MgF2 (rutile, P42/mnm, 6 atoms per cell, single crystal, 298 K, single-crystal X-ray diffraction) by measurement -> unit cell volume 65.24 Å³
CsCdAsSe3 (P21/c, 24 atoms per cell, 296 K, diffraction) by measurement -> unit cell volume 771.6 Å³
CuH3C2N4 (P21/c, 80 atoms per cell, 293 K, diffraction) by measurement -> unit cell volume 807.8 Å³
RbTbS2 (R-3m, hexagonal axes, 12 atoms per cell) by measurement -> unit cell volume 329.8 Å³
La2Mn2Se2O3 (I4/mmm, 18 atoms per cell, powder, 295 K, X-ray Rietveld refinement) by measurement -> unit cell volume 323.4 Å³
K2SrTa2O7 (I4/mmm, Z = 2, diffraction) by measurement -> unit cell volume 346.1 Å³
HfGaPd (P-62c, 18 atoms per cell, 293 K, diffraction) by measurement -> unit cell volume 305.9 Å³
TbNiH3SO7 (P212121, Z = 4, 223 K, diffraction) by measurement -> unit cell volume 533 Å³
YS (Fm-3m, Z = 4, powder X-ray diffraction) by measurement -> unit cell volume 165.4 Å³
AgAlTe2 (chalcopyrite, I-42d, Z = 4) by measurement -> unit cell volume 471.7 Å³
Cs3FeBr5 (Cs3CoCl5 type, I4/mcm, 36 atoms per cell, powder, X-ray diffraction) by measurement -> unit cell volume 1415 Å³
SrTl2 (P63/mmc, Z = 2, diffraction) by measurement -> unit cell volume 183.2 Å³
YbPd3 (Pm-3m, Z = 1, diffraction) by measurement -> unit cell volume 65.65 Å³
Ta2S (Pbcm, Z = 12, diffraction) by measurement -> unit cell volume 624.8 Å³
MnO2 (α, I4/m, 24 atoms per cell, X-ray diffraction) by measurement -> unit cell volume 274.8 Å³
SmRh2 (MgCu2 type, Fd-3m, 24 atoms per cell, Sm-rich) by measurement -> unit cell volume 428.7 Å³
LiHCO2 (C2/c, 160 atoms per cell, 300 K, diffraction) by measurement -> unit cell volume 1926 Å³
PrCd2Cu9 (P4/mbm, 24 atoms per cell, single crystal, single-crystal X-ray diffraction) by measurement -> unit cell volume 359.1 Å³
Nb3Sn (A15, Pm-3n, Z = 2, single crystal, as-grown) by measurement -> unit cell volume 148.5 Å³
Na3CuO3 (Cmce, Z = 24, diffraction) by measurement -> unit cell volume 2159 Å³
MgGa2O4 (spinel, Fd-3m, 56 atoms per cell) by measurement -> unit cell volume 567.5 Å³
C8H9NO6 (P-1, Z = 2, 296 K, diffraction) by measurement -> unit cell volume 461.2 Å³
Ba3ErRu2O9 (P63/mmc, 30 atoms per cell, diffraction) by measurement -> unit cell volume 432.3 Å³
RbPb2Br5 (K3_4, I4/mcm, Z = 4) by measurement -> unit cell volume 1030 Å³
CuH6C3N4O4 (R-3, hexagonal axes, Z = 18, 100 K, diffraction) by measurement -> unit cell volume 3590 Å³
Na3BiO4 (P2/c, Z = 2, diffraction) by measurement -> unit cell volume 209.3 Å³
W (bcc α-W, Im-3m, 2 atoms per cell) by measurement -> unit cell volume 31.79 Å³
K2MnCl6 (Fm-3m, 36 atoms per cell, powder) by measurement -> unit cell volume 897.1 Å³
Na2Ta4O11 (natrotantite, R-3c, hexagonal axes, 102 atoms per cell) by measurement -> unit cell volume 1222 Å³
MgS (NaCl type, Fm-3m, Z = 4) by measurement -> unit cell volume 139.9 Å³
Zn3As2O8 (P21/c, Z = 2, diffraction) by measurement -> unit cell volume 344.4 Å³
CdH4CN2Cl2O (P-1, 22 atoms per cell, diffraction) by measurement -> unit cell volume 292.9 Å³